Computed values

Mg2ZnGa5 (Pbam); r²SCAN; width of hyperbolic range 0.00 eV; mean interband ε2 from 800 to 2500 nm 80
C3H3Cu3I3N3 (Pnma); r2SCAN+rVV10; computed least direct gap 0.98 eV; computed band gap with spin-orbit coupling 0.86 eV
Li2Cr2(PO4)3 (P-1); r2SCAN+rVV10; volume 11.2 Å³ per atom
CsI3 (Pnma); r2SCAN+rVV10 (remark: without LO-TO splitting); highest zone-center phonon 151 cm⁻¹; vs measured: highest zone-centre phonon 149 cm⁻¹ (far-IR spectroscopy)
Ta9VO25 (I-4), tantalum self-interstitial; r2SCAN with HSE06 band edges (remark: further charges may be stable); unpaired electrons (charge +5) 0.00; unpaired electrons (charge +4) 1
VAu4 (I4/m), spins up-up-down; vdW-DF2; magnetic moment 0.13 μB per atom; vs measured: VAu4 (I4/m): saturation moment per atom 0.2 μB (0 K, approximate value, ordered alloy)
CaAs2O6 (P-31m), holes; r2SCAN+SOC (remark: The holes are so heavy that they may hop rather than move in bands, which the calculation assumes); Seebeck coefficient at 600 K (doping 1e+18 per cm³) 887 μV/K; Seebeck coefficient at 600 K (doping 1e+19 per cm³) 688 μV/K; Seebeck coefficient at 600 K (doping 1e+20 per cm³) 490 μV/K; Seebeck coefficient at 600 K (doping 1e+21 per cm³) 292 μV/K
Zn2VO4 (Imma); harmonic phonons (r2SCAN, with PBEsol+U's Born charges); lowest optical phonon at Γ (negative if imaginary) by r2SCAN 86 cm⁻¹; highest phonon at Γ without the LO shift by r2SCAN 692 cm⁻¹; lowest phonon among the waves that double the cell (negative if imaginary) by r2SCAN 72 cm⁻¹; most imaginary phonon (negative, or 0 if there is none) by r2SCAN 0 cm⁻¹; top of the phonon spectrum by r2SCAN 734 cm⁻¹; mean phonon frequency by r2SCAN 341 cm⁻¹